DFT results

Within r²SCAN, NiZnAl<sub>2</sub> intermetallic (space group Pnma) is found to have a net magnetization of 0.00 μB per atom. Within r²SCAN+U, manganese indium gallium oxide (Mn<sub>2</sub>InGaO<sub>6</sub>) (space group R3) is found to have a net magnetization of 0.80 μB per atom. CuMg9O10 (space group C2/m) was studied in r²SCAN, where its net magnetization equals 0.00 μB per atom. Within r²SCAN, Pd2HfO6 (space group Pmn21) is found to have a net magnetization of 0.00 μB per atom. europium magnesium antimonide (EuMg<sub>2</sub>Sb<sub>2</sub>) (space group P-3m1) was studied in PBE+D3, where its net magnetization equals 1.40 μB per atom. In the lab, it shows a saturation moment per atom of 1.4 μB (trigonal CaAl2Si2-type, single crystal, in a saturating field, 1.8 K, isothermal magnetization up to 5.5 T). LaSc<sub>2</sub>Mg intermetallic (space group P4mm) was studied in r²SCAN, where its net magnetization equals 0.38 μB per atom. Within HSE, CdZnTeS (space group R3m) is found to have a net magnetization of 0.00 μB per atom. Within optB86b-vdW, cesium potassium bromide (CsK<sub>8</sub>Br) (space group P4/nmm) is found to have a net magnetization of 0.00 μB per atom.